Computed values

formula, symmetry, theory, result, experiment
PtIn2, Fm-3m, PBEsol + spin-orbit coupling, plasma frequency 7.5 eV; root-mean-square Fermi velocity 1.09 ×10⁶ m/s; total DOS at the Fermi level (both spins) 0.39 per eV per atom; electron–phonon coupling constant λ 0.33; electron–phonon transport coupling constant λ_tr 0.30; phonon energy at which the cumulative transport electron-phonon coupling reaches half its total 12 meV, -
LaAuGe, P63mc, DFT (r2SCAN), "ħω_p,a 1.7 eV; c-axis plasma frequency 0.90 eV", -
HoRhGe₂, "Immm, no. 71", DFT (r2SCAN), plasma frequency 3.3 eV; root-mean-square Fermi velocity 0.57 ×10⁶ m/s; ω_log 12 meV; coupling-weighted RMS phonon energy 15 meV; electron-phonon coupling constant λ times mean square phonon energy 80 meV²; energy below which phonons contribute 50% of the EPC constant λ 12 meV, -
BaPd2In3, Cmcm, DFT (r2SCAN), plasma frequency 3.6 eV; root-mean-square Fermi velocity 0.47 ×10⁶ m/s; total DOS at the Fermi level (both spins) 0.54 per eV per atom; electron–phonon coupling constant λ 0.51; electron–phonon transport coupling constant λ_tr 0.50; phonon energy at which the cumulative transport electron-phonon coupling reaches half its total 9.2 meV, -
Tb₄PtGa₁₂, "Im-3m, no. 229", DFT (r2SCAN), plasma frequency 3.5 eV; root-mean-square Fermi velocity 0.67 ×10⁶ m/s; ω_log 13 meV; coupling-weighted RMS phonon energy 16 meV; electron-phonon coupling constant λ times mean square phonon energy 74 meV²; energy below which phonons contribute 50% of the EPC constant λ 14 meV, -
HfTiN₂, "R-3m, no. 166", PBEsol + spin-orbit coupling, "ħω_p,a 7.5 eV; c-axis plasma frequency 6.8 eV", -
PrZn₂Al₂, "I4/mmm, no. 139", DFT (r2SCAN), "ħω_p,a 5.3 eV; c-axis plasma frequency 3.8 eV", -
D024 TiNi₃, -, DFT (r2SCAN), plasma frequency 2.0 eV; root-mean-square Fermi velocity 0.31 ×10⁶ m/s; ω_log 26 meV; coupling-weighted RMS phonon energy 29 meV; electron-phonon coupling constant λ times mean square phonon energy 68 meV²; energy below which phonons contribute 50% of the EPC constant λ 28 meV, -
Ag₉ZnIn₂, "P4/mmm, no. 123", DFT (r2SCAN), plasma frequency 7.6 eV; root-mean-square Fermi velocity 1.20 ×10⁶ m/s; ω_log 8.7 meV; coupling-weighted RMS phonon energy 11 meV; electron-phonon coupling constant λ times mean square phonon energy 40 meV²; energy below which phonons contribute 50% of the EPC constant λ 9.4 meV, -
Ti₈CN₇, "Fm-3m, no. 225", DFT (r2SCAN), plasma frequency 6.0 eV; root-mean-square Fermi velocity 0.59 ×10⁶ m/s; total DOS at the Fermi level (both spins) 0.38 per eV per atom; electron–phonon coupling constant λ 0.63; electron–phonon transport coupling constant λ_tr 0.80; phonon energy at which the cumulative transport electron-phonon coupling reaches half its total 31 meV, -
ZrMoP, "P-62m, no. 189", DFT (r2SCAN), plasma frequency 2.4 eV; root-mean-square Fermi velocity 0.31 ×10⁶ m/s; total DOS at the Fermi level (both spins) 0.38 per eV per atom; electron–phonon coupling constant λ 0.28; electron–phonon transport coupling constant λ_tr 0.29; phonon energy at which the cumulative transport electron-phonon coupling reaches half its total 24 meV, -
merenskyite (palladium ditelluride), -, DFT (r2SCAN), "ħω_p,a 5.5 eV; c-axis plasma frequency 5.0 eV", "plasma energy 4.5 eV (roughly, in the basal plane, at a low temperature, from the optical conductivity's spectral weight, on a single crystal), plasma energy 4.5 eV (in the basal plane, 10 K, infrared reflectivity)"
niobium monohydride, "Cccm, no. 66", DFT (r2SCAN), "ħω_p,a 5.5 eV; Drude plasma frequency along b 6.0 eV; c-axis plasma frequency 5.8 eV", -
CeMg2Si2-type BaPd₂As₂, -, DFT (r2SCAN), plasma frequency 4.2 eV; root-mean-square Fermi velocity 0.79 ×10⁶ m/s; total DOS at the Fermi level (both spins) 0.24 per eV per atom; electron–phonon coupling constant λ 0.43; electron–phonon transport coupling constant λ_tr 0.43; phonon energy at which the cumulative transport electron-phonon coupling reaches half its total 8.6 meV, -